DFT results

Q: What does SevenNet-l3i5 (machine-learned potential) give for cadmium oxide (CdO) in Fm-3m, No. 225 (-0.8% biaxial strain in the (001) plane)?
A: The volume per atom is 14 A^3/atom.
Measurements on unstrained CdO (Fm-3m) find a volume of 12.94 Å³/atom (diffraction).

Task: estimate the r2SCAN+D3(BJ) result for strontium metavanadate (SrV2O6) in C2/m, No. 12 (+2.4% biaxial strain in the (010) plane).
Answer: volume per atom 13 A^3/atom
When unstrained SrV2O6 (Pnma) is measured, the volume is 12.49 Å³/atom (diffraction).

Task: estimate the r²SCAN result for a random alloy of Mn1.25V3.75SiB2 in I4/mcm, No. 140.
Answer: volume per atom 11 A^3/atom

Task: estimate the PBEsol result for Ti3W3Ge2Si in P-62m.
Answer: volume per atom 15 A^3/atom

Q: What does r²SCAN give for VNi in Pmma, No. 51?
A: The volume per atom is 12 A^3/atom.

Task: estimate the r2SCAN+rVV10 result for BaCdTe2 in Pnma, No. 62.
Answer: volume per atom 37 A^3/atom

Task: estimate the PET-OMAD-S (machine-learned potential) result for Al2SiS in I-42d, No. 122.
Answer: volume per atom 22 A^3/atom

Q: What does r²SCAN give for B2 cobalt monosilicide (+1% uniaxial strain along [111])?
A: The volume per atom is 11 A^3/atom.

Task: estimate the GFN1-xTB (tight binding) result for Al2In2NP2As in Pm, No. 6.
Answer: volume per atom 21 A^3/atom

Q: What does r2SCAN+rVV10 give for SrHfBi3 in Pbcm, No. 57?
A: The volume per atom is 31 A^3/atom.

Task: estimate the HISS result for Mo2RuNi in Pmm2, No. 25.
Answer: volume per atom 13 A^3/atom

Task: estimate the r²SCAN result for LaNi2Si2 in P4/nmm, No. 129.
Answer: volume per atom 16 A^3/atom

Q: What does r²SCAN give for Y4In3Al in P4/mmm, No. 123?
A: The volume per atom is 26 A^3/atom.

Q: What does r2SCAN0 give for Cd4ZnSTe4 in R3m, No. 160 (-1.5% biaxial strain in the (11-20) plane)?
A: The volume per atom is 31 A^3/atom.

Task: estimate the r²SCAN result for indium vanadate (InVO4) in Pban, No. 50.
Answer: volume per atom 11 A^3/atom
When InVO4 (Cmcm) is measured, the volume is 13.53 Å³/atom (diffraction).

Task: estimate the r2SCAN+rVV10 result for InGaS2 in R3m, No. 160.
Answer: volume per atom 24 A^3/atom

Task: estimate the r²SCAN result for Sr2MgPt3Ge4 in P-4m2, No. 115.
Answer: volume per atom 20 A^3/atom

Q: What does r²SCAN give for Ho6Cu2Al in Immm, No. 71?
A: The volume per atom is 25 A^3/atom.

Task: estimate the MACE-MPA-0 (machine-learned potential) result for NbCo2 in P63/mmc, No. 194.
Answer: volume per atom 13 A^3/atom
Experiment gives NbCo2 (Fd-3m) a volume of 12.95 Å³/atom (diffraction).

Q: What does PBEsol give for Pb3SnSe3Te in R3m (-2% biaxial strain in the (0001) plane)?
A: The volume per atom is 29 A^3/atom.

Task: estimate the r2SCAN+rVV10 result for arsenic pentasulfide (As2S5) in C2/c, No. 15.
Answer: volume per atom 25 A^3/atom

Q: What does r²SCAN give for Ba4Au3Sn31 in R3m, No. 160?
A: The volume per atom is 36 A^3/atom.

Q: What does r²SCAN give for Sn3Te4 in Pm-3m, No. 221?
A: The volume per atom is 33 A^3/atom.

Task: estimate the r²SCAN result for Sr2ScRh4As3 in P-4m2, No. 115.
Answer: volume per atom 19 A^3/atom